| formula | unit cell volume [Å³], measured |
|---|---|
| MnBi2Te4 (R-3m, hexagonal axes, 21 atoms per cell) | 656.6 |
| CsCoCl3 (P63/mmc, Z = 2, diffraction) | 270.9 |
| CdH6C6BrNO3 (P-1, Z = 2, 296 K, diffraction) | 442.4 |
| PrP (Fm-3m, Z = 4, diffraction) | 206.9 |
| Fe4N (γ' (cubic), Pm-3m, 5 atoms per cell) | 54.74 |
| YPt3 (Pm-3m, Z = 1) | 67.72 |
| Nd2TeS2 (P-3m1, Z = 1, diffraction) | 141.7 |
| Ca(OH)2 (CdI2 type, P-3m1, Z = 1) | 54.46 |
| N2H12CuC5O4 (P-1, Z = 2, 123 K, diffraction) | 411.4 |
| Ti2AlC (MAX phase, P63/mmc, 8 atoms per cell) | 108.8 |
| MgTb (Pm-3m, Z = 1, experiment quoted from Pearson's Handbook) | 54.05 |
| NiSe (NiAs type (β), P63/mmc, 4 atoms per cell, X-ray powder diffraction) | 62.29 |
| Na3TaF8 (C2/c, 48 atoms per cell, 153 K, diffraction) | 589.3 |
| AgN(CN)2 (P3121, 18 atoms per cell, single crystal, X-ray diffraction) | 256.8 |
| Pd2Hg5 (tP14, P4/mbm, 14 atoms per cell) | 271.4 |
| Cs4CaMg3F12 (R-3m, hexagonal axes, 60 atoms per cell, 293 K, diffraction) | 998.7 |
| VCu2HO5 (Pnma, 72 atoms per cell, diffraction) | 773 |
| Hf3Ni3Sb4 (I-43d, 40 atoms per cell, Guinier powder X-ray diffraction) | 732.9 |
| KZnB3O6 (P-1, Z = 2, 93 K, diffraction) | 269.4 |
| Ni2SbTe2 (P63/mmc, 10 atoms per cell, diffraction) | 206.3 |
| Ca5As3O12F (P-1, Z = 2, diffraction) | 565.2 |
| MnFe2Si (Fm-3m, Z = 4, polycrystal, 295 K, X-ray diffraction) | 182.3 |
| Th (β, bcc, Im-3m, 2 atoms per cell) | 69.43 |
| Ta2GaC (P63/mmc, 8 atoms per cell, cell quoted from ICSD 617926) | 113.2 |